The measured first ionization potential of boron is 8.30 eV.

The element carbon has a first ionization potential of 11.26 eV.